Calculated properties

With DFT (PBE), we obtain for Sn₂TeS₆ [P3̄1m, trigonal] a computed E_g (direct) of 1.67 eV.

With r2SCAN+rVV10, we obtain for NaBa₂O (sodium barium oxide) [Cmme, orthorhombic] (wavelength: 633, thickness: 10) a CIELAB red–green component of 6, a CIELAB yellow-blue coordinate b* of 18, a CIE 1976 a,b chroma of 19, a solar absorption efficiency of a flat surface of 46 %, a visible light transmittance of a film 10 nm thick of 81 % and an energy width of the hyperbolic regime of 0.00 eV.

Experimentally, Cs2MoO4 (Pnma) has a volume of 23.15 Å³/atom (diffraction). Calculations on Cs2MoO4 [P-3m1] with DFT (PBE) yield a volume of 25.4 Å³ per atom.

With r2SCAN+rVV10, we obtain for Li₂ZrTeO₆ [R3, rhombohedral] a maximum zone-center phonon frequency without the nonanalytic correction of 814 cm⁻¹, a Raman shift of the strongest line from 120 to 400 cm⁻¹ of 368 cm⁻¹, a Raman scattering efficiency of the strongest peak in the 120–400 cm⁻¹ range of 118.8 10⁻⁹ per cm and steradian, a Raman efficiency summed over all non-longitudinal modes between 120 and 400 cm⁻¹ of 201.8 10⁻⁹ per cm and steradian and a peak area of the strongest Raman mode in the 120–400 cm⁻¹ region normalized to the area of the entire spectrum of 18 %.

Calculations on Cu₆AlSn intermetallic [Pmm2, orthorhombic] with DFT (r2SCAN) yield a calculated density of 8.38 g/cm3, an E_compound − E_competing phases of 35 meV/atom, an energy of cohesion of 3.85 eV/atom and a DOS(E_F) of 0.29 per eV per atom.

Calculations on Cs₂CuO₃ (cesium copper oxide) [C2/m, monoclinic] with DFT (r2SCAN) yield a calculated density of 4.37 g/cm3, an E_compound − E_competing phases of 254 meV/atom and an energy of cohesion of 3.19 eV/atom.

With DFT (PBE), we obtain for BaLaScO₄ (barium lanthanum scandium oxide) [Cmcm, orthorhombic] a heat of formation of -3.26 eV/atom.

With r2SCAN+rVV10, we obtain for Na₂TlNb₃O₉ (sodium thallium niobium oxide) [P3c1, trigonal] a calculated density of 5.91 g/cm3, an E_compound − E_competing phases of 41 meV/atom and an energy of cohesion of 5.97 eV/atom.